When Al2 Cu8 Ga1 (#12) is calculated with r²SCAN, the single-crystal elastic constant C46 is 8.2 GPa.
When MnP-type chromium arsenide (no spin) is calculated with r²SCAN, the calculated density is 7.59 g/cm3, the atomization energy per atom is 3.19 eV atom⁻¹ and the total density of states (TDOS) at EF is 0.776 per eV per atom. Experimentally, CrAs (B31 (MnP type), Pnma) has a density of 6.81 g/cm³.
When MgGeP2 (I-42d) is calculated with HSE06, the computed maximum gap around the Fermi energy is 2.108 eV and the computed occupied-unoccupied gap is 2.108 eV. As measured, MgGeP2 (sphalerite, F-43m) has a band gap of 2.0 eV.
We ran WC on Ag1 La1 O8 S2 (#164) and found that its formation enthalpy is -1.8 eV atom⁻¹.
When Mg2Ag2Zn5Al (P4/mbm) is calculated with r²SCAN, the formation enthalpy is 0.0 eV atom⁻¹.
We ran r2SCAN+rVV10 on Ba3 S5 Si1 (#62) and found that its electron effective mass m* is 0.88 m0.
We ran r²SCAN on NbPt2Be (P4/mmm) and found that its unscreened Drude plasma frequency ħω_p is 5.84 eV, its minimum unscreened plasma energy over polarizations is 5.06 eV, its localised surface plasmon Q factor (−ε1/ε2) for 633 nm light is 0.01, its solar absorptivity of the opaque material is 39 %, its T_vis of a 10 nm film is 18 % and its hyperbolic window width is 0.00 eV.
We ran HSE06 on S on O's site in amorphous GeO2 (mean over sites) (remark: this method missed its lab check; a learned potential made the glass; only 2 of 6 sites gave a value) and found that its Et − EV, vertical transition +2 → +1 is 4.00 eV and its vertical CTL (+2 → +1) depth from the CBM is 1.14 eV.
We ran r²SCAN on zinc hydroxyfluoride (Zn(OH)F) (#62) and found that its me* (DOS) is 0.41 m0, its effective density of states for electrons at T = 300 K is 6.6e+18 cm^-3, its energy separation to the next conduction band is 1.87 eV, its mh* is 1.8 m0, its m*_DOS,h is 3.5 m0 and its effective density of states in the valence band at 300 K is 1.7e+20 cm^-3.
When Ag1 Bi2 Cl1 Se3 (#12) (temperature: 900, bands: hse06, carriers: electrons, doping: 19) is calculated with phonons at Γ and the response to a field (r2SCAN+rVV10), the AMSET input static dielectric constant ε0 is 46.0 and the effective POP energy is 18 meV.
We ran r2SCAN+rVV10 on Cs2Bi2PaS6 (C2/m) and found that its computed bandgap is 0.8 eV.
We ran r2SCAN+rVV10 on Ce1 Cs2 Pu1 Se4 (#10) and found that its electron effective mass m* is 39.00 m0.
When La4Pt3 (R-3c) is calculated with r²SCAN, the volume is 28 Å³ per atom.
When Ca2Hf7O16 (R-3) is calculated with HSE06, the computed direct band gap is 6.01 eV.
When SrTiO3 (P21/m) (+3% uniaxial strain along [001]) is calculated with r²SCAN, the minimum optical phonon frequency ω_min at the Γ point (imaginary modes negative) is 60.98 cm⁻¹, the direction-averaged optical dielectric constant is 3.327 and the static refractive index n(0) averaged over directions is 1.824. As measured, unstrained SrTiO3 (cubic perovskite, Pm-3m) has an electronic permittivity of 5.1 (single crystal, ellipsometry). As measured, unstrained SrTiO3 (phase not stated) has a refractive index of 2.38 (4.2 to 300 K).
When the (1 0 0) facet of sulvanite-type Cu3NbTe4 is calculated with r²SCAN, the valence band maximum below the vacuum level is 4.5 eV.
When ZnSiO3 (Ibam) is calculated with r²SCAN, the direction-averaged optical dielectric constant is 2.567 and the static refractive index n(0) averaged over directions is 1.602. Experiment gives ZnSiO3 (amorphous) a refractive index of 1.65 (at 589 nm).
We ran r²SCAN on Mg3 Ni2 Y2 (#12) and found that its per-atom electron population of the occupied Y(4d) states is 2.4, its barycentre of the filled part of the Y 4d band referenced to the Fermi energy is -1.84 eV, its per-atom electron population of the occupied Ni(3d) states is 9.0 and its barycentre of the filled part of the Ni 3d band referenced to the Fermi energy is -1.79 eV.
We ran r²SCAN on La2Fe2Si2N (C2/m) and found that its bulk modulus is 86 GPa.
When a lithium-for-cadmium substitution in wurtzite cadmium telluride is calculated with DD-RSH-CAM (remark: further charges may be stable), the (+1/-1) CTL above the VBM is 0.12 eV and the (+1/-1) CTL below the CBM is 1.90 eV.
When C2 Hf3 N2 Nb1 (#166) is calculated with r²SCAN, the resistivity–mean free path product along the worst axis is 13.8 ×10⁻¹⁶ Ω m².
We ran HSE06 on a zinc-site vacancy in Mg2 P2 Zn1 (#156) (remark: further charges may be stable) and found that its (+4/+2) CTL above the VBM is 0.07 eV, its (+4/+2) CTL below the CBM is 1.58 eV, its (+2/-2) CTL above the VBM is 0.11 eV and its (+2/-2) CTL below the CBM is 1.54 eV.
We ran GGA-PBEsol on Ca1 In1 Pd2 (#123) and found that its volume is 18 Å³ per atom.
When PdPt5As (P4/mmm) is calculated with r²SCAN, the C_abs/V of a small sphere in water (400–700 nm) is 15 μm²/μm³ and the C_abs/V of a small sphere in water (700–1350 nm) is 4.0 μm²/μm³.